Computed values

As measured, TaON (P21/c) has a smallest direct gap of 2.67 eV (powder, optical) and a band gap of 2.4 eV (powder, metal-loaded photocatalyst). baddeleyite-type TaON was studied in r²SCANh, where its calculated Eg (direct) equals 3.30 eV, its calculated band gap including spin-orbit coupling equals 3.06 eV, its D_calc equals 11.02 g/cm³ and its signed distance to the hull of all other phases (positive above) equals -55 meV/atom. Within HSE06, tetragonal Zr6Ba2BBr17 (I4/m) is found to have a calculated Eg (direct) of 1.60 eV and a calculated band gap including spin-orbit coupling of 1.56 eV. As measured, Tl2S (R-3) has a band gap of 1.0 eV (approximate). cubic Tl2S (Fd-3m) was studied in HSE06, where its calculated Eg (direct) equals 0.74 eV and its calculated band gap including spin-orbit coupling equals 0.63 eV. Within r2SCAN, LiTiCoSn (F-43m) is found to have a calculated Eg (direct) of 1.63 eV and a calculated band gap including spin-orbit coupling of 1.14 eV. orthorhombic Re2O7 (P212121) was studied in HSE06, where its calculated Eg (direct) equals 4.17 eV, its calculated band gap including spin-orbit coupling equals 4.04 eV and its calculated minimum vertical band gap in the presence of SOC equals 4.04 eV. Experiment gives Ti2La2O7 (monoclinic perovskite, P21) a band gap of 3.8 eV. orthorhombic Ti2La2O7 (Cmc21) was studied in GW (G₀W₀@r²SCAN), where its calculated Eg (direct) equals 4.95 eV, its quasiparticle weight at the valence band maximum equals 0.75, its quasiparticle renormalization factor Z at the CBM equals 0.76, its calculated band gap including spin-orbit coupling equals 4.80 eV and its calculated minimum vertical band gap in the presence of SOC equals 4.93 eV. Within HSE06, C2H2KN9 (P21/c) is found to have a calculated Eg (direct) of 4.90 eV and a calculated band gap including spin-orbit coupling of 4.87 eV. Within HSE06, monoclinic VNpCdO6 (C2/c) is found to have a calculated Eg (direct) of 2.95 eV.